DFT results

Q: What does LDA+U give for Cu2SnSiO6 (Pmm2) (cell parameters taken from Cu2SnGeO6)?
A: The largest single-site spin moment (m_max) is 0.661 Bohr magnetons.

Task: estimate the HISS result for a sheet of HfVSe3Te (Cm) (2 layers thick).
Answer: largest single-site spin moment (m_max) 1.916 Bohr magnetons

Task: estimate the PBEsol+SOC result for EuNi (Cmcm) (cell parameters taken from EuPd).
Answer: largest single-site spin moment (m_max) 6.504 Bohr magnetons and largest single-atom μ_orb (magnitude) 0.491 Bohr magnetons

Task: estimate the SOGGA result for HoSCl (Pmmn) (remark: doubtful: the cells may be in different spin or electronic states, so their differences needn't come from the stated change).
Answer: largest single-site spin moment (m_max) 3.770 Bohr magnetons

Task: estimate the TASK result for VS2 (Pa-3) (UUDD spin arrangement).
Answer: largest single-site spin moment (m_max) 2.379 Bohr magnetons

Q: What does PBEsol give for LiY2RuO6 (C2/m) (under 10 GPa)?
A: The largest single-site spin moment (m_max) is 1.886 Bohr magnetons.

Task: estimate the optB86b-vdW result for MnZnSe2 (P-4m2) (remark: not the ground state).
Answer: largest single-site spin moment (m_max) 4.173 Bohr magnetons

Q: What does ωB97X give for ilmenite-type MnNiO3 (R-3) (biaxially strained by -1% in the (0001) plane)?
A: The largest single-site spin moment (m_max) is 2.835 Bohr magnetons.
When unstrained MnNiO3 (R-3) is measured, the ordered moment is 2.2 μB (for Mn, neutron diffraction).

Q: What does SCAN give for MnSO4 (Cmcm) (biaxially strained by -1.2% in the (001) plane)?
A: The largest single-site spin moment (m_max) is 4.599 Bohr magnetons.
Measurements on unstrained MnSO4 (Cmcm) find an ordered moment of 4.8 μB (for Mn, 4.2 K, neutron powder diffraction).

Task: estimate the PBEsol result for cubic perovskite LaCoO3 (remark: doubtful).
Answer: largest single-site spin moment (m_max) 1.370 Bohr magnetons

Task: estimate the HSE03 result for the (11-20) facet of CrTiHfN3 (P3m1) (film thickness 6.1 Å) (remark: not the ground state).
Answer: largest single-site spin moment (m_max) 2.631 Bohr magnetons

Q: What does CAM-B3LYP give for MnRe2O8 (P-3m1) (remark: not the ground state)?
A: The largest single-site spin moment (m_max) is 4.549 Bohr magnetons.

Q: What does HSE06 give for Ba2LaIrO6 (C2/m) (biaxially strained by -0.5% in the (001) plane)?
A: The largest single-site spin moment (m_max) is 1.293 Bohr magnetons.

Q: What does PBEsol give for MnHgF2 (C2/m) (biaxially strained by +1% in the (001) plane)?
A: The largest single-site spin moment (m_max) is 4.439 Bohr magnetons, the energy difference ΔE with respect to the unstrained lattice is 1.014 meV atom⁻¹ and the avg. in-plane stress (+ = tension) is 0.891 GPa.

Q: What does DD-r2SCANH give for GdAgOS (P4/nmm)?
A: The largest single-site spin moment (m_max) is 6.938 Bohr magnetons.

Q: What does OFR2 give for Mg2NiO3 (Immm) (-1% uniaxial strain along [100])?
A: The largest single-site spin moment (m_max) is 1.509 Bohr magnetons, the energy difference ΔE with respect to the unstrained lattice is 0.938 meV atom⁻¹ and the uniaxial stress σ (positive in tension) is -3.108 GPa.

Task: estimate the r2SCAN result for Li2BaCrO4 (I-42m) (up-down-up-down spin configuration).
Answer: largest single-site spin moment (m_max) 1.508 Bohr magnetons and magnetic energy difference ΔE vs. the FM-start calculation -0.571 meV per Cr atom

Task: estimate the r2SCAN result for NiPSe3 (C2/m) (biaxially strained by +1.2% in the (001) plane) (remark: not the ground state).
Answer: largest single-site spin moment (m_max) 1.373 Bohr magnetons

Q: What does PBEsol give for Ce2AsCl2I (P4mm) (under uniaxial strain of +3% in the [001] direction)?
A: The largest single-site spin moment (m_max) is 0.935 Bohr magnetons, the energy difference ΔE with respect to the unstrained lattice is 5.704 meV atom⁻¹, the uniaxial stress σ (positive in tension) is 2.481 GPa, the electronic DOS in a window of about ±0.2 eV centered on the Fermi energy is 2.785 states/eV per atom and the spin polarization near the Fermi level is 96.32 %.

Task: estimate the r2SCAN result for Ce2Ag2O2TeS (Imma).
Answer: largest single-site spin moment (m_max) 0.942 Bohr magnetons

Task: estimate the vdW-DF2 result for a (010) film of Ag3MnF7 (~11 Å thick, indexed on the ordered crystal's axes).
Answer: largest single-site spin moment (m_max) 2.615 Bohr magnetons

Q: What does r2SCAN+D3(BJ) give for C4H12Br4FeP (F-43m) (biaxially strained by +2% in the (001) plane)?
A: The largest single-site spin moment (m_max) is 3.863 Bohr magnetons, the energy difference ΔE with respect to the unstrained lattice is 0.588 meV atom⁻¹ and the avg. in-plane stress (+ = tension) is 0.294 GPa.

Q: What does SOGGA give for Mn2CoPb (F-43m)?
A: The largest single-site spin moment (m_max) is 3.010 Bohr magnetons.

Task: estimate the HSE06 result for Ca3V2O6 (R-3c).
Answer: largest single-site spin moment (m_max) 1.849 Bohr magnetons